DFT results

C9H5N (P-1), (010) biaxial strain, ε∥ = +3%, ε⊥ = 0 / r2SCAN+D3(BJ) / electron effective mass: 2.41 electron masses
MgAs2 (I4122) / r2SCAN / electron effective mass: 0.18 electron masses
AuTeO4 (C2/m) / r2SCAN / electron effective mass: 1.40 electron masses
C8H10O4 (P-1) / r2SCAN+rVV10 / electron effective mass: 4.00 electron masses
Ca2AlNbO6 (I4/m) / HSE06 / electron effective mass: 1.24 electron masses
Li4NdTm3Se8 (R-3m) / r2SCAN / electron effective mass: 0.49 electron masses
ScAlTe3 (Cmc21) / TASK / electron effective mass: 0.87 electron masses
Ca2SiS4 (P21/m) / r2SCAN / electron effective mass: 0.65 electron masses
C2H10Cl2N2Pt (P4/mnc) / r2SCAN+rVV10 / electron effective mass: 2.30 electron masses
Hf2Te2Se5S3 (P1) / r2SCAN+D3(BJ) (remark: doubtful) / electron effective mass: 0.18 electron masses
SrInGaSnO6 (R3) / SOGGA / electron effective mass: 0.21 electron masses
Rb2PrHoO4 (P2/m) / r2SCAN / electron effective mass: 0.63 electron masses
Sr2CoWO6 (P-1) / r2SCAN+U / electron effective mass: 2.20 electron masses
Ag2CdSiS2Se2 (Fmm2) / LDA (remark: doubtful: the gap is so narrow that the bands may be inverted) / electron effective mass: 0.10 electron masses
Al2CO (Pna21) / r2SCAN / electron effective mass: 0.30 electron masses
ZnO, (10-10) biaxial strain, ε∥ = +2.4%, ε⊥ = 0 / SCAN+rVV10 / electron effective mass: 0.17 electron masses; vs measured: unstrained ZnO (P63mc): electron mass = 0.24 mₑ
Ca6As2PI3 (C2/m) / r2SCAN+rVV10 / electron effective mass: 0.45 electron masses
CsClF6 (R-3) / HSE06 (remark: doubtful) / electron effective mass: 2.89 electron masses
Na2LiP (P63/mmc) / r2SCAN / electron effective mass: 0.21 electron masses
Cs2ThI6 (Fm-3m) / PBEsol (remark: doubtful) / electron effective mass: 1.02 electron masses
SbNH3F6 (C2/c) / r2SCAN+rVV10 / electron effective mass: 0.98 electron masses
Ca2SbH (P4/nmm) / PBEsol / electron effective mass: 0.48 electron masses
Rb2MoOCl5 (I4mm), +1% biaxial strain parallel to (110) / r2SCAN (remark: doubtful) / electron effective mass: 2.05 electron masses
BiSiTe3 (R-3) / HSE06+SOC / electron effective mass: 0.14 electron masses